Sc7In3 [Immm] was studied in r2SCAN meta-GGA, where its electrons outside the atoms per formula unit equals 0.28.
Within r2SCAN meta-GGA, tetragonal CePt$_2$Be$_2$N [#139] (remark: the magnetic order is undecided) is found to have a largest atomic moment of 0.97 μB, a magnetisation of 0.15 T, a size of the spin polarisation at Fermi level of 16 % and a lead of parallel spins over the best other order of 0.0 meV per magnetic atom.
Within r2SCAN meta-GGA, TaRu2Pd [P4/mmm] is found to have a colour CIELAB (L*) of 83, a colour CIELAB (a*) of -1, a colour CIELAB (b*) of -1 and a colour CIELAB (C*) of 2.
GdCu2Si2 [I4/mmm] was studied in r2SCAN meta-GGA, where its interband ε2 (3 eV) equals 14 and its interband ε2 (5 eV) equals 9.9.
Within r2SCAN meta-GGA, monoclinic Y$_6$InP$_2$S$_3$ [#12] is found to have a states at the Fermi level per eV per atom of its element (Y 4d) of 0.41, a states at the Fermi level per eV per atom of its element (In 5s) of 0.005, a states at the Fermi level per eV per atom of its element (In 5p) of 0.44, a states at the Fermi level per eV per atom of its element (P 3p) of 0.069 and a states at the Fermi level per eV per atom of its element (S 3p) of 0.063.
rhombohedral NiRh$_2$IrAl$_4$ [#166] was studied in r2SCAN meta-GGA, where its nearest neighbours (Rh–Al) equals 2.52 Å, its nearest neighbours (Ni–Al) equals 2.54 Å and its nearest neighbours (Ir–Al) equals 2.58 Å.
orthorhombic La$_5$Sn$_2$Si [#55] was studied in r2SCAN meta-GGA, where its states at the Fermi level per eV per atom of its element (La 5d) equals 0.66, its states at the Fermi level per eV per atom of its element (La 4f) equals 0.054, its states at the Fermi level per eV per atom of its element (Sn 5s) equals 0.005, its states at the Fermi level per eV per atom of its element (Sn 5p) equals 0.12 and its states at the Fermi level per eV per atom of its element (Si 3p) equals 0.11.
P63/mmc Ta4AlC3(0001) on F-43m GaSb(110) was studied in r²SCAN+rVV10 with HSE06 band edges (remark: this method failed a lab check: a barrier's change between two metals on one substrate), where its electron barrier equals 0.298 eV and its hole barrier equals 0.316 eV.
Within HSE06 hybrid DFT, the point defect N$_\text{Te}$ in tetragonal ZrOTe [#129] is found to have a transition level above valence band (+1/-1) of 0.63 eV and a transition level below conduction band (+1/-1) of 0.66 eV.
triclinic ordered Hf$_{0.875}$Ti$_{0.125}$O$_2$ [#1] was studied in HSE06 hybrid DFT, where its computed band gap equals 4.8 eV.
Within r²SCAN + SOC, holes in SrBiF7 [P21/m] (remark: The holes are so heavy that they may hop rather than move in bands, which the calculation assumes) is found to have a Seebeck coefficient at 600 K (doping 1e+18 per cm³) of 813 μV/K, a Seebeck coefficient at 600 K (doping 1e+19 per cm³) of 615 μV/K, a Seebeck coefficient at 600 K (doping 1e+20 per cm³) of 417 μV/K and a Seebeck coefficient at 600 K (doping 1e+21 per cm³) of 227 μV/K.
tetragonal CrGaBr$_2$F [#123] (moments aligned ferromagnetically) was studied in WC, where its density of states within about 0.4 eV of the Fermi level equals 0.172 states/eV per atom, its spin polarisation near the Fermi level equals 90.90 % and its largest spin moment on one atom equals 3.405 μB.
Within DFT (PBEsol), Hf3TiCN3 [Pmmm] is found to have a lattice constant a of 3.158 Å, a lattice constant b of 4.463 Å, a lattice constant c of 6.313 Å, a density of 11.89 g/cm³ and a mean distance to the nearest neighbour of 2.216 Å.
hexagonal SrO [#194] was studied in PET-OMat-S (machine-learned potential), where its volume equals 17 Å³/atom. Experiment gives SrO (Fm-3m) a volume of 17.01 Å³/atom (diffraction).
monoclinic NiVO$_4$ [#13] (at p = 4.5 GPa) was studied in PBEsol+DMFT, where its largest lasting moment of a d shell in the paramagnet equals 0.812 μB, its largest instantaneous moment of a d shell equals 1.399 μB and its mass enhancement of the quasiparticles equals 2.798.
Within r2SCAN meta-GGA, cubic Mn$_{24}$Al$_5$ [#217] is found to have a volume of 14 Å³/atom.